DFT (r2SCAN) gives orthorhombic barium chromate (space group No. 62) a barium electric field gradient (Vzz) of 8.80 ×10²¹ V/m², an EFG asymmetry parameter η at the Ba site of 0.47, an abs(CQ) for Ba of 50.2 MHz, a frequency of the uppermost Ba NQR line of 26.0 MHz, a chromium electric field gradient (Vzz) of -1.54 ×10²¹ V/m² and an EFG asymmetry parameter η at the Cr site of 0.21. Experimentally, it has a field gradient asymmetry of 0.16 (for Cr, at room temperature, by nuclear magnetic resonance, on a powder).
DFT (r2SCAN) predicts that tetragonal ZrMnPd6 (space group No. 123) has a zirconium electric field gradient (Vzz) of -0.67 ×10²¹ V/m², an EFG asymmetry parameter η at the Zr site of 0.00, an abs(CQ) for Zr of 2.87 MHz, a frequency of the uppermost Zr NQR line of 0.862 MHz, a manganese electric field gradient (Vzz) of 0.28 ×10²¹ V/m² and an EFG asymmetry parameter η at the Mn site of 0.00.
r2SCAN+rVV10 predicts that monoclinic RbTlZnI4 (space group No. 11) has a zinc electric field gradient (Vzz) of -0.83 ×10²¹ V/m², an EFG asymmetry parameter η at the Zn site of 0.48, an abs(CQ) for Zn of 2.45 MHz and a frequency of the uppermost Zn NQR line of 0.706 MHz.
r2SCAN+rVV10 gives monoclinic YIn3Br6 (space group No. 14) an yttrium electric field gradient (Vzz) of -0.92 ×10²¹ V/m² and an EFG asymmetry parameter η at the Y site of 0.89.
DFT (r2SCAN) gives tetragonal YPd2GeSi (space group No. 129) a silicon electric field gradient (Vzz) of -0.53 ×10²¹ V/m² and an EFG asymmetry parameter η at the Si site of 0.00.
DFT (r2SCAN) gives Ca2Cu7Ga (space group P-4m2) a calcium electric field gradient (Vzz) of 1.28 ×10²¹ V/m², an EFG asymmetry parameter η at the Ca site of 0.08, an abs(CQ) for Ca of 1.26 MHz, a frequency of the uppermost Ca NQR line of 0.270 MHz, a gallium electric field gradient (Vzz) of -1.96 ×10²¹ V/m² and an EFG asymmetry parameter η at the Ga site of 0.00.
DFT (r2SCAN) predicts that cubic HfZr3CN3 (space group No. 221) has a nitrogen electric field gradient (Vzz) of 0.82 ×10²¹ V/m², an EFG asymmetry parameter η at the N site of 0.00, an abs(CQ) for N of 0.403 MHz and a frequency of the uppermost N NQR line of 0.302 MHz.
r2SCAN+rVV10 predicts that monoclinic RbHBrF (space group No. 8) has a rubidium electric field gradient (Vzz) of 2.97 ×10²¹ V/m², an EFG asymmetry parameter η at the Rb site of 0.17, an abs(CQ) for Rb of 9.58 MHz, a frequency of the uppermost Rb NQR line of 4.81 MHz, a hydrogen electric field gradient (Vzz) of 2.81 ×10²¹ V/m² and an EFG asymmetry parameter η at the H site of 0.04.
DFT (r2SCAN) gives monoclinic Ca3Ni4Sn2 (space group No. 12) a tin electric field gradient (Vzz) of 17.0 ×10²¹ V/m² and an EFG asymmetry parameter η at the Sn site of 0.24.
DFT (r2SCAN) predicts that orthorhombic Ba3GeO4 (space group No. 31) has a germanium electric field gradient (Vzz) of 28.0 ×10²¹ V/m², an EFG asymmetry parameter η at the Ge site of 0.65, an abs(CQ) for Ge of 133 MHz and a frequency of the uppermost Ge NQR line of 21.4 MHz.
DFT (r2SCAN) predicts that monoclinic SrAg3As2 (space group No. 12) has a strontium electric field gradient (Vzz) of -0.42 ×10²¹ V/m², an EFG asymmetry parameter η at the Sr site of 0.19, an abs(CQ) for Sr of 3.13 MHz and a frequency of the uppermost Sr NQR line of 0.521 MHz.
r2SCAN+U gives monoclinic Li2FeCr(PO4)2 (space group No. 11) an iron electric field gradient (Vzz) of 17.8 ×10²¹ V/m², an EFG asymmetry parameter η at the Fe site of 0.40, a chromium electric field gradient (Vzz) of -8.26 ×10²¹ V/m², an EFG asymmetry parameter η at the Cr site of 0.28, an abs(CQ) for Cr of 30.0 MHz and a frequency of the uppermost Cr NQR line of 15.2 MHz.
DFT (r2SCAN) gives tetragonal TiVCu4Zn2 (space group No. 123) a titanium electric field gradient (Vzz) of -0.50 ×10²¹ V/m², an EFG asymmetry parameter η at the Ti site of 0.15, an abs(CQ) for Ti of 3.00 MHz, a frequency of the uppermost Ti NQR line of 0.641 MHz, a vanadium electric field gradient (Vzz) of 1.42 ×10²¹ V/m² and an EFG asymmetry parameter η at the V site of 0.54.
DFT (r2SCAN) predicts that orthorhombic Mg5ZrAg6 (space group No. 71) has a zirconium electric field gradient (Vzz) of 2.88 ×10²¹ V/m², an EFG asymmetry parameter η at the Zr site of 0.90, an abs(CQ) for Zr of 12.3 MHz and a frequency of the uppermost Zr NQR line of 3.30 MHz.
DFT (r2SCAN) predicts that PdAg5Au2 (space group Cm) has a palladium electric field gradient (Vzz) of 1.04 ×10²¹ V/m², an EFG asymmetry parameter η at the Pd site of 0.92, an abs(CQ) for Pd of 16.6 MHz and a frequency of the uppermost Pd NQR line of 4.45 MHz.
DFT (r2SCAN) predicts that tetragonal La2RuIrP2O2 (space group No. 115) has a lanthanum electric field gradient (Vzz) of 2.33 ×10²¹ V/m², an EFG asymmetry parameter η at the La site of 0.21, an abs(CQ) for La of 11.6 MHz, a frequency of the uppermost La NQR line of 2.47 MHz and an EFG asymmetry parameter η at the Ru site of 0.00.
r2SCAN+rVV10 predicts that monoclinic FrAlTe2 (space group No. 15) has a francium electric field gradient (Vzz) of 9.91 ×10²¹ V/m², an EFG asymmetry parameter η at the Fr site of 0.49, an aluminum electric field gradient (Vzz) of 0.197 ×10²¹ V/m², an EFG asymmetry parameter η at the Al site of 0.01, an abs(CQ) for Al of 0.699 MHz and a frequency of the uppermost Al NQR line of 0.210 MHz.
r2SCAN+U predicts that BaV(PO4)2 (space group C2/m) has a barium electric field gradient (Vzz) of -11.5 ×10²¹ V/m², an EFG asymmetry parameter η at the Ba site of 0.13, an abs(CQ) for Ba of 65.7 MHz, a frequency of the uppermost Ba NQR line of 32.9 MHz, a vanadium electric field gradient (Vzz) of 6.05 ×10²¹ V/m² and an EFG asymmetry parameter η at the V site of 1.
r2SCAN+U predicts that tetragonal gadolinium chromate(V) (space group No. 98) has a gadolinium electric field gradient (Vzz) of -3.39 ×10²¹ V/m², an EFG asymmetry parameter η at the Gd site of 0.95, an abs(CQ) for Gd of 104 MHz, a frequency of the uppermost Gd NQR line of 59.5 MHz, a chromium electric field gradient (Vzz) of 10.4 ×10²¹ V/m² and an EFG asymmetry parameter η at the Cr site of 0.25.
r2SCAN+rVV10 gives orthorhombic Fr2NiPo2 (space group No. 71) a polonium electric field gradient (Vzz) of -54.1 ×10²¹ V/m² and an EFG asymmetry parameter η at the Po site of 0.09.
r2SCAN+rVV10 predicts that tetragonal Fr2NbIBr5 (space group No. 107) has a francium electric field gradient (Vzz) of -6.12 ×10²¹ V/m², an EFG asymmetry parameter η at the Fr site of 0.25, a niobium electric field gradient (Vzz) of 12.7 ×10²¹ V/m², an EFG asymmetry parameter η at the Nb site of 0.14, an abs(CQ) for Nb of 98.5 MHz and a frequency of the uppermost Nb NQR line of 16.4 MHz.
r2SCAN+rVV10 predicts that orthorhombic LaY4Sb5 (space group No. 71) has a lanthanum electric field gradient (Vzz) of -3.30 ×10²¹ V/m², an EFG asymmetry parameter η at the La site of 0.17, an abs(CQ) for La of 16.4 MHz and a frequency of the uppermost La NQR line of 3.51 MHz.
DFT (r2SCAN) gives monoclinic YP7 (space group No. 14) an yttrium electric field gradient (Vzz) of 4.15 ×10²¹ V/m² and an EFG asymmetry parameter η at the Y site of 0.92.
DFT (r2SCAN) predicts that Mg4Rh2Bi5 (space group P2/m) has a rhodium electric field gradient (Vzz) of -2.03 ×10²¹ V/m² and an EFG asymmetry parameter η at the Rh site of 0.95.